| crystal | symmetry | system | method | result | expt. |
|---|---|---|---|---|---|
| CuTaS3 | Pnma, no. 62 | - | r2SCAN | cell volume per atom 19.9 Å³ per atom | volume 19.80 Å³/atom (diffraction) |
| TiRuSi | Pnma, no. 62 | mobile holes (h⁺) | HSE06 + SOC | S at carrier concentration 1e+18 cm⁻³ and T = 300 K 13 μV K⁻¹; S at carrier concentration 1e+19 cm⁻³ and T = 300 K 15 μV K⁻¹; S at carrier concentration 1e+20 cm⁻³ and T = 300 K 36 μV K⁻¹; S at carrier concentration 1e+21 cm⁻³ and T = 300 K 23 μV K⁻¹ | - |
| CaZrO3 | Cmcm | - | GW (G₀W₀@r2SCAN) | theoretical energy band gap 5.88 eV | - |
| Hf4ZrN4 | I4/m, no. 87 | - | r2SCAN | modulus of rigidity (G) 128 GPa; Young's modulus 326 GPa | - |